Crystal, Symmetry, System, Theory, Remark, Calculated band gap [eV], observed
tetragonal Bi2O2ICl, P4mm, -, r²SCAN+rVV10, -, 1.87, "Bi2O2ICl (alloy, P4/nmm): band gap = 1.86 eV (optical absorption edge)"
monoclinic Li2BaBeAs2, C2/m, -, r2SCAN, -, 1.27, -
orthorhombic Pr2ScPt2, Immm, -, r2SCAN, 4f levels left out, 0.00, -
trigonal CsSrBiO3, P3, -, DD-r²SCANH with spin-orbit coupling, -, 5.09, -
tetragonal CsAgTe, I4/mmm, -, HSE06, -, 1.82, -
MgSn5O6, -, sheet, r2SCAN, -, 3.02, -
trigonal InGa2N3, P3m1, at the lattice parameters of InAl2N3, HSE06, -, 1.79, -
monoclinic Si3O4BrCl3, C2, -, PBE0, -, 7.58, -
tetragonal BaAgTeF, P4/nmm, -, HSE06@PBE, -, 2.56, -
PbSnO2, P4/nmm, -1.6% biaxial strain in the (001) plane, PBE+D3(BJ), -, 0.53, -
trigonal TiMoS3Se, P3m1, uniaxial [11-20] strain of -1%, LDA, -, 0.00, -
tetragonal BAlP2, P-4m2, -, PBEsol, -, 0.51, -
antifluorite K2Te, -, uniaxial [001] strain of +2%, GW (G₀W₀@PBE), -, 3.57, -
wurtzite MgO, -, -, HSE06, -, 5.09, MgO (Fm-3m): band gap = 7.8 eV
Na4Al3Si3O12(O2), C2, -, r2SCAN, -, 0.98, -
orthorhombic Fe3CoNi8, Pmmm, -2.4% (001) biaxial strain, PBEsol, -, 0.00, -